With DFT (r2SCAN), we obtain for Pt4PdMn3 (No. 65) a states at the Fermi level of 0.46 per eV per atom.

Calculations on Ca2Rb2AsP (No. 99) with r2SCAN+rVV10 yield a distance to the next valence band of 0.02 eV.

With LAK, we obtain for NaMnF3 (Pnma) a lattice constant a of 5.737 Å, a lattice constant b of 7.955 Å and a lattice constant c of 5.477 Å. In experiments on it, a = 5.747, b = 8.004, c = 5.548 Å (diffraction, on the paper's own axes).

With DFT (r2SCAN), we obtain for Cu7SnS8 (F-43m) a width of the clear window above the lowest plasmon of 0.00 eV, a width of the hyperbolic range of photon energy of 0.00 eV, a chroma C* of 23, a lightness L* of 38, a redness a* of 23 and a yellowness b* of -3.

Calculations on ThAm2O6 (P-3m1) with DFT (r2SCAN) yield a formation energy of -3.43 eV per atom.

With r2SCAN+rVV10, we obtain for a EuICl(001) slab (No. 59) a surface energy of 0.08 J/m².

With DFT (PBEsol), we obtain for InSeO3F (No. 2) (using the ScSeO3F cell parameters) an onset of strong absorption (10 per μm) of 4.165 eV, a reflectance at 589 nm of 11.11 %, a refractive index at 589 nm of 2.000, an extinction coefficient at 589 nm of 0.000, a refractive index at 193 nm of 1.873 and an extinction coefficient at 193 nm of 0.945.

With PET-MAD-S 1.6 (machine-learned potential), we obtain for Ni4Ru5Nb3 (No. 47) a volume of 13.5 Å³ per atom.

With PET-MAD-S 1.6 (machine-learned potential), we obtain for CaSr4S5 (No. 139) a shear modulus (Hill average) of 36.00 GPa, a Young's modulus (Hill average) of 88.43 GPa, an elastic constant C11 of 99.37 GPa, an elastic constant C12 of 41.96 GPa, an elastic constant C13 of 21.00 GPa and an elastic constant C33 of 121.2 GPa.

With HSE06 + spin-orbit coupling, we obtain for electrons in Sr2SnBiP (P21/m) a highest power factor over relaxation time (with a coefficient of at least 100 microvolt per K, 300 K) of 2.7 ×10¹⁰ W/(m K² s) and a highest power factor over relaxation time (with a coefficient of at least 100 microvolt per K, 600 K) of 7.5 ×10¹⁰ W/(m K² s).

With DFT (r2SCAN), we obtain for Ga4In3Mg2 (No. 2) an elastic constant (C24) of 7.9 GPa, an elastic constant (C25) of 2.1 GPa, an elastic constant (C26) of -1.4 GPa, an elastic constant (C34) of 2.9 GPa, an elastic constant (C35) of -7.4 GPa and an elastic constant (C36) of 0.6 GPa.

With DFT (r2SCAN), we obtain for TlF3 (Im-3) an electrons per atom (filled shells, Tl 6s) of 0.6, a band centre from the valence band top (filled shells, Tl 6s) of -4.64 eV, an electrons per atom (filled shells, Tl 6p) of 0.5, a band centre from the valence band top (filled shells, Tl 6p) of -2.32 eV, an electrons per atom (filled shells, F 2p) of 5.6 and a band centre from the valence band top (filled shells, F 2p) of -1.48 eV.

With DFT (r2SCAN), we obtain for CoZr3Hf3As2 (No. 189) a calculated band gap of 0.00 eV.

Calculations on an In6PtSr2(0001) slab (No. 164) (film 12.6 angstroms in thickness) with DFT (PBEsol) (remark: doubtful) yield a density of states within about 0.2 eV of the Fermi level of 0.738 states/eV per atom.

With DFT (r2SCAN), we obtain for a NiFeP2O8(01-12) slab (No. 146) (outermost layer 2 Ni, subsurface O and, on the other side, outermost layer 2 O, subsurface O) a mean surface energy of 0.57 J/m² and a mean tensile surface stress averaged over directions of -0.1 N/m.

With DFT (r2SCAN), we obtain for AlZrSc14 (No. 38) a states at the Fermi level per eV per atom of its element (Sc 3d) of 0.84, a states at the Fermi level per eV per atom of its element (Zr 4d) of 1.23 and a states at the Fermi level per eV per atom of its element (Al 3p) of 0.28.

With WC, we obtain for In5Br4I (No. 12) (+3.6% [001]/[010] shear strain) (remark: doubtful) an electron effective mass of 0.23 electron masses.

Calculations on InSeCl (No. 14) with r2SCAN+rVV10 yield a field gradient Vzz (Cl) of -3.86 ×10²¹ V/m², a field gradient's asymmetry (Cl) of 0.94, a quadrupole coupling size (Cl) of 7.63 MHz and a highest NQR line (Cl) of 4.34 MHz.

Calculations on the (001) surface of LuWO4 (P2/c) (ending in half a plane of O over half a plane of O and O) with r2SCAN+U yield an outer atoms move out from slab middle (O) of -0.28 Å.

With DFT (r2SCAN), we obtain for Pb2C2O4Cl2 (No. 12) an electrons per atom (filled shells, O 2p) of 4.7, a band centre from the valence band top (filled shells, O 2p) of -3.50 eV, an electrons per atom (filled shells, Cl 3p) of 5.5 and a band centre from the valence band top (filled shells, Cl 3p) of -1.49 eV.

With DFT (r2SCAN), we obtain for La2Mg3Ni2Ga (Cm) a unscreened plasma energy of free electrons of 2.58 eV, a least unscreened plasma energy over polarisations of 1.87 eV, a lowest plasmon of 12.17 eV, a plasmonic quality −ε1/ε2 at 633 nm of 0.04, a sunlight absorbed by an opaque piece of 41 % and a daylight through a 10 nm film of 19 %.

Calculations on Fe2Ba3O5Br2 (No. 199) with r2SCAN+U yield a field gradient Vzz (Ba) of 13.5 ×10²¹ V/m², a field gradient's asymmetry (Ba) of 0.62, a quadrupole coupling size (Ba) of 76.9 MHz, a highest NQR line (Ba) of 40.9 MHz, a field gradient Vzz (Fe) of -2.34 ×10²¹ V/m² and a field gradient's asymmetry (Fe) of 0.00.

With GFN1-xTB (tight binding), we obtain for Ga4As3Bi (No. 215) a longitudinal speed of sound in a polycrystal of 3.758 km/s, a transverse speed of sound in a polycrystal of 1.977 km/s and an elastic Debye temperature of 218.5 K.

With r2SCAN + spin-orbit coupling, we obtain for holes in MgCa2Li4Si2N6 (No. 12) a Seebeck coefficient at 300 K (doping 1e+18 per cm³) of 682 μV/K, a Seebeck coefficient at 300 K (doping 1e+19 per cm³) of 484 μV/K, a Seebeck coefficient at 300 K (doping 1e+20 per cm³) of 292 μV/K and a Seebeck coefficient at 300 K (doping 1e+21 per cm³) of 126 μV/K.